[DFT (r2SCAN)] Ti10NiSb5 (No. 97): reflectance (λ = 450 nm) = 42 %, reflectance (λ = 550 nm) = 44 %, reflectance (λ = 633 nm) = 47 %, reflectance (λ = 650 nm) = 48 %
[mBEEF] Mg2PdAl (No. 194), (0001) surface plane, thickness t = 8.6 Å: work function = 3.12 eV
[vdW-DF3-opt2] LiBiS (P21/m): volume per atom = 24.3 Å³/atom
[DFT (r2SCAN)] SrFe2In3 (No. 63): g(EF) = 0.50 per eV per atom
[DFT (r2SCAN)] cubic UN: heat of formation = -1.52 eV atom⁻¹; vs experiment: formation enthalpy = -290.8 kJ/mol (298.15 K, National Bureau of Standards selected thermochemical value)
[DFT (r2SCAN)] VB3 (No. 166): PDOS(EF) of vanadium 3d orbitals per eV per atom of V = 0.41, PDOS(EF) of boron 2p orbitals per eV per atom of B = 0.029
[r²SCAN with spin–orbit coupling] PbSnTe2 (No. 160), free holes (remark: The undoped crystal's own electrons and holes change the coefficient by 10 μV/K or more up to 10¹⁹ per cm³ at 300 K, up to 10²⁰ at 600 K and up to 10²⁰ at 900 K, and the second set's often at heavier doping and lower temperature too. Those values, of which some even have their sign reversed, hang on the gap, and on giving electrons and holes the same relaxation time. r2SCAN usually makes a gap too narrow. HSE06 gives these bands a gap of 0.16 eV): thermoelectric power at 900 K and a carrier density of 1e+18 cm⁻³ = -45 μV K⁻¹, thermoelectric power at 900 K and a carrier density of 1e+19 cm⁻³ = -31 μV K⁻¹, thermoelectric power at 900 K and a carrier density of 1e+20 cm⁻³ = 86 μV K⁻¹, thermoelectric power at 900 K and a carrier density of 1e+21 cm⁻³ = 79 μV K⁻¹
[DFT-PBE] B6P (R-3m): volume per atom = 8.8 Å³/atom
[r²SCAN+rVV10] CsNaS (No. 129): root mean square atomic displacement (Cs, ∥ c, 298 K) = 0.145 Å, 298 K rms displacement ⟨u_⊥c²⟩^(1/2) of cesium atoms = 0.151 Å, root mean square atomic displacement (Na, ∥ c, 298 K) = 0.142 Å, 298 K rms displacement ⟨u_⊥c²⟩^(1/2) of sodium atoms = 0.132 Å, root mean square atomic displacement (S, ∥ c, 298 K) = 0.131 Å, 298 K rms displacement ⟨u_⊥c²⟩^(1/2) of sulfur atoms = 0.120 Å
[hybrid DFT (HSE06)] Cs4UBr7 (No. 12): calculated bandgap energy = 2.81 eV
[DFT (r2SCAN)] RhIr (No. 123): unscreened plasma energy of the conduction electrons = 9.98 eV, lowest unscreened intraband plasma energy over electric-field directions = 9.85 eV, plasmonic FOM (−Re ε/Im ε) at 633 nm = 0.81, solar-weighted absorptance of an optically thick sample = 18 %, daylight transmittance of a 10 nm film = 8 %, spectral width of the indefinite-permittivity range = 0.00 eV
[r²SCAN+U] NaCuRhF6 (No. 102): energy above the ground-state hull = 23 meV atom⁻¹, ρ_calc = 4.62 g/cc
[r²SCAN+rVV10 with HSE06 band edges] Fm-3m Al(100) on P42/mnm GeO2(100) (remark: this method failed a lab check: a barrier's change between two metals on one substrate): electron injection barrier = -0.118 eV, hole injection barrier = 3.87 eV
[r²SCAN+rVV10] BaSr3Cu4 (No. 156), (0001) surface plane, Sr termination above 2 Cu, Sr and Ba and, on the other side, Sr termination above 2 Cu and Ba: surface energy averaged over both terminations = 0.36 J/m^2, cleavage energy Ecl = 45.6 meV/Å^2, mean surface stress (fxx + fyy)/2 (tension positive) = -0.1 N/m
[r²SCAN with HSE06 band edges] Ru2HfSi (No. 225), Ga-for-Si substitution (Ga_Si), optimal growth conditions for forming the defect (remark: Its formation energy is below zero at every Fermi level, so either the crystal takes up this defect in bulk, or a competing phase that would limit it isn't listed): formation energy with the Fermi level at midgap = -1.07 eV
[DFT-PBEsol] RhPtO2 (No. 166): density of states within about 0.4 eV of the Fermi energy = 0.221 states/eV per atom, maximum phonon frequency at Γ (simulation cell) = 682.5 cm⁻¹